Formula & Symmetry & Case & Functional & Remark & Result & lab value \\
\hline
hexagonal Ag$_5$Se & #189 & - & DFT-r2SCAN & - & mean Bader basin volume (Ag) 17.5 Å³; mean Bader basin volume (Se) 21.0 Å³ & - \\
Ba3SrZn2P2Sb2 & Pm & - & DFT-r2SCAN & without LO-TO splitting & top optical phonon 351 cm-1 & - \\
triclinic Cu$_2$Ru$_5$Hf & #1 & - & DFT-r2SCAN & - & volume 14 Å³/atom & - \\
AlPr3N & No. 221 & - & r²SCAN+rVV10 & - & interband ε2 (0.5 eV) 0.09; interband ε2 (0.75 eV) 7.0; interband ε2 (1 eV) 14; interband ε2 (1.25 eV) 20; interband ε2 (1.5 eV) 18; interband ε2 (2 eV) 33 & - \\
hexagonal Zn$_2$CuCa$_2$P$_3$ & #194 & lanthanum incorporated on the calcium sublattice (LaCa), in the growth environment that most promotes this defect & r²SCAN with HSE06 band edges & - & formation energy with Fermi level at valence band top (charge +1) 0.23 eV; formation energy with Fermi level at valence band top (charge 0) 1.00 eV & - \\
orthorhombic MgAgNaBr$_4$ & #74 & - & r²SCAN+rVV10 & - & electron density of states mass 0.29 m_e; effective density of conduction states at 300 K 3.9e+18 per cm³; distance to the next conduction band 1.06 eV; hole mass 1.4 m_e; hole density of states mass 1.9 m_e; effective density of valence states at 300 K 6.7e+19 per cm³ & - \\
tetragonal HfSr$_2$GeO$_6$ & #123 & - & DFT-r2SCAN & - & elastic constant (C11) 345 GPa; elastic constant (C12) 90.1 GPa; elastic constant (C13) 92.4 GPa; elastic constant (C33) 362 GPa; elastic constant (C44) 109 GPa; elastic constant (C66) 109 GPa & - \\
tetragonal BiCa$_2$SrN & #123 & - & r²SCAN+rVV10 & - & rms displacement along one axis at 298 K (Sr) 0.091 Å; rms displacement along one axis at 298 K (Ca) 0.104 Å; rms displacement along one axis at 298 K (Bi) 0.093 Å; rms displacement along one axis at 298 K (N) 0.084 Å & - \\
cubic Li$_6$O$_5$PCl & #216 & - & DFT-r2SCAN & - & calculated least direct gap 6.31 eV & - \\
tetragonal bismuth copper selenium oxide & #129 & geometry optimized with r2SCAN & LC-ωPBE & - & calculated band gap 5.2 eV & band gap 0.82 eV (powder, infrared diffuse reflectance) \\
monoclinic Na$_2$Cu(CO$_3$)$_2$·3H$_2$O & #14 & - & r²SCAN+rVV10 & - & elastic constant (C46) -1.5 GPa & - \\
Sc6N5 & C2/m & (131) surface & DFT-r2SCAN & - & surface energy 1.4 J/m2 & - \\